| Compound | Symmetry | Functional | Theoretical direct band gap with SOC [eV] | measured |
|---|---|---|---|---|
| RhPaTe2 | P21/m | r2SCAN+rVV10 | 0.36 | - |
| CsNaZrTe3 | Cmcm | r2SCAN+rVV10 | 1.13 | - |
| Mo2TeSe3 | P3m1 | r2SCAN+rVV10 | 0.95 | Mo2TeSe3 (alloy, P63/mmc): optical gap = 1.42 eV (1 layer, photoluminescence peak) |
| ZnBeTe2 | I-42d | r2SCAN+rVV10 | 2.13 | - |
| Ba5Ir2O9 | P321 | DFT (r2SCAN) | 0.59 | - |
| CaReO4Cl·2H2O | Cmcm | DFT (r2SCAN) | 3.78 | - |
| NaPb2NpO6 | P21/c | DFT (r2SCAN) | 0.82 | - |
| Na4SnO3 | Cc | DFT (r2SCAN) | 2.28 | - |
| Li4YTaO6 | C2 | DFT (r2SCAN) | 4.88 | - |
| NaYI4 | P2/m | r2SCAN+rVV10 | 2.34 | - |
| Ca4PtO6 | R-3c | DFT (r2SCAN) | 2.82 | - |
| LiTlIBr | P63mc | r2SCAN+rVV10 | 3.35 | - |
| Pb2Ge(SeO3)4 | P21/c | DFT (r2SCAN) | 3.77 | - |
| Na3InSb2 | P21/c | r2SCAN+rVV10 | 0.67 | - |
| Na2Tl3InI6 | C2/m | r2SCAN+rVV10 | 1.88 | - |
| AlPoBr | P21/c | r2SCAN+rVV10 | 2.21 | - |